{"compound": "C13H12F3IN2", "space_group": "P-1", "method": "r2SCAN+rVV10 shifted to the HSE06 gap", "n(0)": 1.78, "electronic contribution to the dielectric constant": 3.18, "index of refraction at 589 nm": 1.83, "Δn(λ → ∞)": 0.386, "optical anisotropy Δn (589 nm)": 0.441, "Abbe coefficient": 22}
{"compound": "monoclinic Cu₂Au₂Ag", "space_group": "C2/c", "system": "+1.5% (001) biaxial strain", "method": "EAM (force field)", "strain-induced change in total energy [meV/atom]": 4.251, "mean biaxial stress (tension positive) [GPa]": 2.888}
{"compound": "rhombohedral YMg₂Pt₄Al", "space_group": "R-3m", "method": "r2SCAN", "K_0 [GPa]": 122}
{"compound": "monoclinic BaCaCuO₃(1 0 0)", "space_group": "C2/m", "system": "d_slab = 18.6 Å", "method": "r2SCAN+D3(BJ)-ATM", "density of states within about 0.2 eV of the Fermi energy [states/eV per atom]": 0.113}
{"compound": "tetragonal BaLaFe₂O₆", "space_group": "P4/mmm", "method": "r2SCAN+U", "mean atoms-in-molecules (AIM) charge on Ba [e]": 1.58, "mean atoms-in-molecules (AIM) charge on La [e]": 2.19, "mean atoms-in-molecules (AIM) charge on Fe [e]": 1.93, "mean atoms-in-molecules (AIM) charge on O [e]": -1.27}
{"compound": "monoclinic K₂Ca₂WO₆", "space_group": "C2/m", "method": "r2SCAN", "average volume of potassium atoms by Bader partitioning [Å^3]": 19.6, "average volume of calcium atoms by Bader partitioning [Å^3]": 11.8, "average volume of tungsten atoms by Bader partitioning [Å^3]": 8.8, "average volume of oxygen atoms by Bader partitioning [Å^3]": 16.4}
{"compound": "cubic MnGa", "space_group": "P2₁3", "method": "HSEsol", "net magnetic moment μ [Bohr magnetons per atom]": 1.87}
{"compound": "amorphous SiO2/largely crystalline HfO2 with an oxide layer of 50% Pb and 50% Sr", "method": "r2SCAN", "remark": "a learned potential made the glass", "ΔV_th [V]": -1.064, "thickness increase [Å]": 2.769, "energy difference ΔE per cation relative to the parent oxide crystal [eV]": -0.796}
{"compound": "triclinic CoMn₇(PO₄)₁₂", "space_group": "P1", "method": "r2SCAN+U", "formation energy [eV per atom]": -2.01}
{"compound": "trigonal AcAgCr₂O₈", "space_group": "P-3m1", "method": "HSE06", "computed direct band gap [eV]": 3.07, "computed band-gap energy (incl. SOC) [eV]": 2.98, "computed lowest direct bandgap including spin-orbit interaction [eV]": 3.04}
{"compound": "xenotime-type lutetium phosphate", "method": "r2SCAN0", "lattice parameter a [Å]": 6.775, "lattice parameter c [Å]": 5.932, "observed": "a = 6.792, c = 5.954 Å (diffraction)"}
{"compound": "tetragonal LiTl₂PdF₆", "space_group": "I4/mmm", "method": "r2SCAN", "formation energy [eV per atom]": -2.03}
{"compound": "tetragonal RbCrF₃ perovskite", "method": "r2SCAN+U", "net magnetic moment μ [Bohr magnetons per atom]": 0.00}
{"compound": "rhombohedral Tl₂PbNp₃O₁₂", "space_group": "R-3m", "method": "r2SCAN", "total spin mag. moment incl. SO coupling [μB per formula unit]": 0.89}
{"compound": "tetragonal TiNb₂Au", "space_group": "P4mm", "method": "r2SCAN", "color coordinate L*": 81, "a* value": 0.00, "b* coordinate in CIELAB colour space": 6, "CIELAB chroma C*": 6}
{"compound": "hexagonal Ba₁₀Al₃Ge₇(10-11)", "space_group": "P6₃/mcm", "system": "top layer AlGe, then Ba", "method": "r2SCAN", "surface energy [J m-2]": 0.64}